When ThOsPO [P4/nmm, tetragonal] is calculated with r2SCAN meta-GGA, the volume is 16.3 Å³/atom.

We ran DFT (PBE) on Li10Be2O7 [P-1, triclinic] and found that its theoretical band gap is 4.89 eV.

We ran r2SCAN meta-GGA on Gd3Ta2N6 [I4/mmm, tetragonal] and found that its largest atomic moment is 6.93 μB, its magnetisation is 0.00 T, its size of the spin polarisation at Fermi level is 0.0 % and its lead of parallel spins over the best other order is -2 meV per magnetic atom.

When the Ga2Al2P3As(010) surface [Cm, monoclinic] (thickness t = 7.8 Å) is calculated with DFT (PBE), the surface ionization energy is 5.59 eV.

When IrSBr5 [P-1, triclinic] is calculated with r2SCAN+rVV10, the density is 5.31 g/cm³ and the cohesive energy is 2.84 eV/atom.

When BaSiOS2 [I-42m, tetragonal] is calculated with DFT (PBE), the density is 3.15 g/cm³, the energy above competing phases is 127 meV/atom and the cohesive energy is 5.01 eV/atom.

We ran r2SCAN+rVV10 on MnAs2Se2S2 [C2/c, monoclinic] and found that its largest atomic moment is 4.27 μB, its magnetisation is 0.00 T and its lead of parallel spins over the best other order is -17 meV per magnetic atom.

We ran r2SCAN meta-GGA on Cr4FeGaSi2 [I4/mcm] and found that its volume is 13.0 Å³/atom.

We ran PET-MAD-S 1.6 (machine-learned potential) on cubic AlP (under 1 GPa pressure) and found that its volume is 20.3 Å³/atom.

We ran r2SCAN+rVV10 on CsRbCr2Br6 [P4/mmm, tetragonal] and found that its largest atomic moment is 3.65 μB, its magnetisation is 0.32 T, its size of the spin polarisation at Fermi level is 100 % and its lead of parallel spins over the best other order is 72 meV per magnetic atom.

When MnFe2Au [Fm-3m, cubic] is calculated with r2SCAN meta-GGA, the net moment is 0.00 μB/atom.

When orthorhombic AgAlO2 is calculated with r2SCAN, averaged at 300 K, the mean hole mass is 3.267 mₑ.

We ran r2SCAN meta-GGA on Na2TiF6 [Fddd] and found that its density is 3.04 g/cm³, its energy above competing phases is 39 meV/atom and its cohesive energy is 4.77 eV/atom. As measured, Na2TiF6 (hexagonal, P-3m1) has a density of 2.78 g/cm³.

We ran r2SCAN+rVV10 on PbCl2 [Fm-3m, cubic] (remark: without LO-TO splitting) and found that its top optical phonon is 185 cm-1.

When AgAuGa2O4 [R3m, rhombohedral] is calculated with r2SCAN meta-GGA, the net moment is 0.00 μB/atom.

When ZnGeN2 [R-3m, rhombohedral] (-0.5% equibiaxial strain in (0001)) is calculated with DFT (PBEsol), the theoretical smallest direct gap is 1.063 eV. In experiments on unstrained ZnGeN2 (orthorhombic, Pna21), the band gap is 3.3 eV.

We ran PW91 on InGa2N3 [P3m1, trigonal] (+4.5% shear, axes [11-20] and [0001]) and found that its theoretical smallest direct gap is 0.398 eV.

When Rb2Ni3S4 [P63/mmc, hexagonal] is calculated with DFT (PBE), the net moment is 0.00 μB/atom.

We ran DFT (PBEsol) on MnFe [P4/mmm, tetragonal] (-4.5% (100) biaxial strain, out-of-plane dimension fixed) (remark: doubtful) and found that its lowest optical phonon at the zone centre (negative if imaginary) is 201.4 cm⁻¹.

We ran DFT (PBE) on TiSiO4 [Cmmm, orthorhombic] (remark: without LO-TO splitting) and found that its top optical phonon is 827 cm-1.

We ran r2SCAN meta-GGA on SrAgCl [P4/nmm, tetragonal] and found that its least plasma energy over polarisations is 0.60 eV, its share of sunlight that a flat surface absorbs is 44 %, its plasmonic quality −ε1/ε2 at 633 nm is 0.13, its reflectance at 633 nm is 52 % and its transmittance of daylight through a film 10 nm thick is 74 %.

When Sr2CoO2Br2 [I4/mmm, tetragonal] is calculated with r2SCAN+rVV10, the theoretical least direct gap is 1.52 eV.

When KCoTiO4 [C2, monoclinic] is calculated with r2SCAN+rVV10, the energy of formation is -2.39 eV/atom.

We ran r2SCAN+rVV10 on InSnTeI [Pm, monoclinic] and found that its net moment is 0.00 μB/atom.

When Zn4TeSe3 [P-43m] is calculated with PET-OMAD-S (machine-learned potential), the volume is 23.7 Å³/atom.

When RbBiFe2O5 [Pbcn, orthorhombic] is calculated with r2SCAN+rVV10, the energy of formation is -1.68 eV/atom.

We ran HSE06 hybrid DFT on hexagonal diamond Si and found that its theoretical smallest direct gap is 1.810 eV. When Si (diamond, Fd-3m) is measured, the smallest direct gap is 3.35 eV (0 K, at zone centre).

We ran r2SCAN meta-GGA on epsilon-TiH2 [I4/mmm, tetragonal] (+3.38% shear, axes [001] and [110]) and found that its phonon-limited resistivity at 300 K is 20.8 μΩ cm. Measurements on unstrained TiH2 (Fm-3m) find a resistivity of 71 μΩ cm (polycrystal, 298 K, AC impedance at 10 Hz).

When CsMg2BiH2 [P-3m1] is calculated with r2SCAN+rVV10, the energy of formation is -0.34 eV/atom.

When LiSiS [P-3m1] is calculated with HSE06 hybrid DFT, the theoretical band gap is 1.52 eV.

When KNaRu4As4 [P4/mmm] is calculated with r2SCAN meta-GGA, the energy of formation is -0.47 eV/atom.

We ran PBE+D3(BJ) on HfTaSn2S8 [P2/m, monoclinic] and found that its lattice constant a is 5.731 Å, its lattice constant b is 3.558 Å, its lattice constant c is 12.85 Å, its density is 5.406 g/cm³, its mean distance to the nearest neighbour is 2.511 Å and its β of the conventional cell is 90.17 °.